First-principles data

At the r²SCAN level, Sr2Ca3Ga4 (space group P21/c) shows a volume of 30.2 Å³/atom.
According to rev-vdW-DF2, monoclinic PbSnO<sub>3</sub> (lead metastannate) (space group C2/m, #12) (under biaxial strain of -0.75% in the (001) plane) has a volume of 15.5 Å³/atom. Experiment gives unstrained PbSnO3 (Fd-3m) a volume of 15.39 Å³/atom (diffraction).
According to r²SCAN+rVV10, orthorhombic PrAgAsP (space group Pnma, #62) has a volume of 21.2 Å³/atom.
At the r²SCAN+rVV10 level, orthorhombic CsBrF<sub>4</sub> (caesium tetrafluorobromate) (space group Immm, #71) shows a volume of 18.8 Å³/atom.
At the PBEsol level, orthorhombic Mg<sub>4</sub>Pd<sub>3</sub>Cu (space group Pmmm, #47) shows a volume of 15.4 Å³/atom.
At the r²SCAN+D3(BJ) level, trigonal MgAl<sub>2</sub>SnO<sub>6</sub> (space group P-3m1, #164) (under an applied pressure of 3 GPa) shows a volume of 10.6 Å³/atom.
At the r²SCAN+rVV10 level, Cs2CeAcSe4 (space group P2/m) shows a volume of 36.6 Å³/atom.
At the r²SCAN+rVV10 level, Cr2SnBi4 (space group P-3m1) shows a volume of 27.7 Å³/atom.